Cs$_2$CdZnF$_6$ (space group Fm$\bar{3}$m) was studied in GAM, where its static dielectric constant κ equals 8.8.

Within PET-OMAD-S (machine-learned potential), Ti6Si2As (space group P-62m) is found to have an average volume per atom of 15.4 Å^3/atom.

A substitutional N impurity at the O site paired with a substitutional Sn impurity at the In site in IGZO (space group P2/m) (an ordered alloy) was studied in HSE06, where its binding energy (N$_\text{O}^{0}$ + Sn$_\text{In}^{+}$ → (N$_\text{O}$–Sn$_\text{In}$)$^{+}$, energy released on pairing) equals -0.63 eV and its binding energy (N$_\text{O}^{-}$ + Sn$_\text{In}^{+}$ → (N$_\text{O}$–Sn$_\text{In}$)$^{0}$, energy released on pairing) equals 0.56 eV.

Cu2Sb-type MnAlGe (space group P4/nmm) was studied in rev-vdW-DF2, where its average volume per atom equals 14.8 Å^3/atom. Experiment gives it a volume of 15.15 Å³/atom (diffraction).